Simulation summary

Calculations on Ru(0001) on top of rhombohedral Al2O3(0001) with r2SCAN+rVV10 (remark: this method failed a lab check: work of separation) yield a work of separation of 2.11 J/m².

With r²SCAN, we obtain for Co2CrIn [Fm-3m] an elastic constant (C11) of 174 GPa, an elastic constant (C12) of 107 GPa and an elastic constant (C44) of 112 GPa.

Calculations on Hf2Ir [I4/mcm, no. 140] with r²SCAN yield an interband ε2 (3 eV) of 13 and an interband ε2 (5 eV) of 9.9.

With r²SCAN, we obtain for an oxygen–vacancy defect pair (ON–VN) in sinoite (Si2N2O) a metastable transition level above valence band (+2/+1) of 1.33 eV and a metastable transition level above valence band (+1/0) of 1.27 eV.

With r2SCAN+rVV10, we obtain for the (100) surface of Ni(O2)2F2 [Pca21] (ending in O over O and O, from the bulk band edges) a surface ionization energy of 6.53 eV.

With r2SCAN+rVV10, we obtain for Cs2UO2Se2 [C2/m] a vibrational free energy (50 K) of 33 meV/atom, a vibrational free energy (100 K) of 26 meV/atom, a vibrational free energy (200 K) of 0.0 meV/atom, a vibrational free energy (298 K) of -36 meV/atom, a vibrational free energy (600 K) of -189 meV/atom and a vibrational free energy (1000 K) of -449 meV/atom.

Calculations on V2CrRu [P4/mmm, no. 123] with r²SCAN yield a unscreened plasma energy of free electrons of 4.62 eV, a least unscreened plasma energy over polarisations of 4.13 eV, a lowest plasmon of 10.77 eV, a sunlight absorbed by an opaque piece of 39 %, a daylight through a 10 nm film of 9 % and a width of hyperbolic range of 0.00 eV.

With r²SCAN, we obtain for V3Cr2Pd [P4/mmm, no. 123] a mean interband ε2 from 800 to 2500 nm of 47.

Calculations on RaBrCl [Pnma, no. 62] with HSE06 yield a calculated least direct gap of 5.79 eV, a calculated band gap with spin-orbit coupling of 5.61 eV and a calculated least direct gap with spin-orbit coupling of 5.61 eV.

With derived from HSE06 and from an estimate of the branch point (r2SCAN+rVV10), we obtain for Cd16O3S13 [P-4m2, no. 115] a shifted height of the branch point above the conduction-band bottom of 0.28 eV.

Calculations on enargite-type Cu3PS4 with r²SCAN (remark: signs depend on the cell's orientation) yield an ions' part of the Pockels coefficient (r33) of 0.67 pm/V, an ions' part of the Pockels coefficient (r23) of -0.71 pm/V, an ions' part of the Pockels coefficient (r42) of -0.22 pm/V, an ions' part of the Pockels coefficient (r51) of -0.41 pm/V and an ions' part of the Pockels coefficient (r13) of -0.40 pm/V.

Calculations on the (20-21) surface of Ti2Be3Zn [P63/mmc] with r²SCAN yield a surface energy of 2.28 J/m2.

Calculations on LaNiCu2 [R3m, no. 160] with r²SCAN (remark: metallic, and in good metals electrons carry most of the heat) yield an electronic thermal conductivity by Wiedemann Franz at 300 K of 28 W/(m K), a bulk over shear modulus of 3.17, a longitudinal sound speed of 4.09 km/s, a transverse sound speed of 1.93 km/s, a mean sound speed of 2.17 km/s, a Debye temperature of 247 K and a minimum lattice thermal conductivity of 0.65 W/(m K).

Calculations on Ti2CuAl2 [I4mm, no. 107] (+2% (001) biaxial strain) with EAM (force field) yield a volume of 16.4 Å³/atom.

With TASK, we obtain for Ca3Ga2O6 [I4/mmm, no. 139] (-2% [100] uniaxial strain) a median energy of the optical transitions of 10.70 eV.

With r²SCAN, we obtain for Pd2CuAg [R-3m, no. 166] a resistivity times mean free path along worst axis of 14.4 ×10⁻¹⁶ Ω m².

Calculations on Mg2Zr2Zn15 [R-3m] with r²SCAN yield a colour CIELAB (L*) of 80, a colour CIELAB (a*) of 0.00, a colour CIELAB (b*) of -3 and a colour CIELAB (C*) of 3.

With r2SCAN+rVV10, we obtain for La3Y3ScSe8 [R-3m] a volume of 26.8 Å³/atom.

Calculations on a beryllium–vacancy defect pair (BeAl–VAl) in cubic AlAs with HSE06 (remark: Be_Al–v_Al can rearrange into a lower defect) yield a metastable transition level above valence band (-1/-2) of 0.97 eV and a metastable transition level below conduction band (-1/-2) of 1.12 eV.

Calculations on BiAlTeCl4 [I-4, no. 82] with r2SCAN+rVV10 yield a magnetic moment of 0.00 μB/atom.

Calculations on CuZnP [R3m, no. 160] with r²SCAN yield a states at the Fermi level per eV per atom of its element (Cu 3d) of 0.036, a states at the Fermi level per eV per atom of its element (Zn 3d) of 0.003 and a states at the Fermi level per eV per atom of its element (P 3p) of 0.097.

With r²SCAN, we obtain for LaSc2Zn3 [P4/mmm] a wavelength (dip in reflectance) of 650 nm and a reflectance (dip in reflectance) of 52 %.

With r²SCAN, we obtain for half-Heusler TaCoSn [F-43m, no. 216] (remark: without LO-TO splitting) a highest zone-center phonon of 261 cm-1.

With r²SCAN, we obtain for Li2Sc2ZrS6 [C2/m, no. 12] an energy above hull of 9 meV/atom, a cohesive energy of 5.10 eV/atom and a density of 2.96 g/cm³.

With r²SCAN, we obtain for Cr2N [P-31m] a bulk modulus of 178 GPa. As measured, it has a bulk modulus of 275 GPa (powder, synchrotron X-ray diffraction in a diamond anvil cell).

Calculations on YAg5Zn2 [Immm, no. 71] with r²SCAN yield a field gradient Vzz (Y) of -7.55 ×10²¹ V/m², a field gradient's asymmetry (Y) of 0.20, a field gradient Vzz (Zn) of 3.44 ×10²¹ V/m², a field gradient's asymmetry (Zn) of 0.10, a quadrupole coupling size (Zn) of 10.1 MHz and a highest NQR line (Zn) of 3.04 MHz.

Calculations on EuAlSn [P6_3/mmc, no. 194] with r²SCAN yield a site moments (Sn) of -0.04 μB.

Calculations on AuGe2Te2 [C2/c, no. 15] with r2SCAN+rVV10 yield a field gradient Vzz (Ge) of -6.33 ×10²¹ V/m², a field gradient's asymmetry (Ge) of 0.53, a quadrupole coupling size (Ge) of 30.0 MHz, a highest NQR line (Ge) of 4.88 MHz, a field gradient Vzz (Te) of -34.6 ×10²¹ V/m² and a field gradient's asymmetry (Te) of 0.21.

Calculations on Mo2CrRh9 [P4/mmm, no. 123] with r²SCAN yield a field gradient Vzz (Mo) of 0.56 ×10²¹ V/m², a field gradient's asymmetry (Mo) of 0.00, a quadrupole coupling size (Mo) of 0.297 MHz, a highest NQR line (Mo) of 0.089 MHz, a field gradient Vzz (Cr) of 0.43 ×10²¹ V/m² and a field gradient's asymmetry (Cr) of 0.00.

Calculations on Yb3Pd2Ga9 [Immm, no. 71] with r²SCAN yield an elastic constant (C44) of 67.3 GPa, an elastic constant (C55) of 58.3 GPa and an elastic constant (C66) of 64.3 GPa.

With r2SCAN+rVV10, we obtain for NiPtBi [P-3m1, no. 164] an elastic constant (C11) of 144 GPa, an elastic constant (C12) of 55.6 GPa, an elastic constant (C13) of 43.7 GPa, an elastic constant (C33) of 74.4 GPa, an elastic constant (C44) of 20.0 GPa and an elastic constant (C14) of 9.5 GPa.

Calculations on holes in Rb3OBr [Pm-3m] with r2SCAN with spin–orbit coupling (remark: The undoped crystal's own electrons and holes change the coefficient by 10 μV/K or more up to 10¹⁸ per cm³ at 600 K and up to 10¹⁹ at 900 K, and the second set's often at heavier doping and lower temperature too. Those values, of which some even have their sign reversed, hang on the gap, and on giving electrons and holes the same relaxation time. r2SCAN usually makes a gap too narrow. HSE06 gives these bands a gap of 1.61 eV) yield a Seebeck coefficient at 900 K (doping 1e+18 per cm³) of -32 μV/K, a Seebeck coefficient at 900 K (doping 1e+19 per cm³) of 590 μV/K, a Seebeck coefficient at 900 K (doping 1e+20 per cm³) of 452 μV/K and a Seebeck coefficient at 900 K (doping 1e+21 per cm³) of 255 μV/K.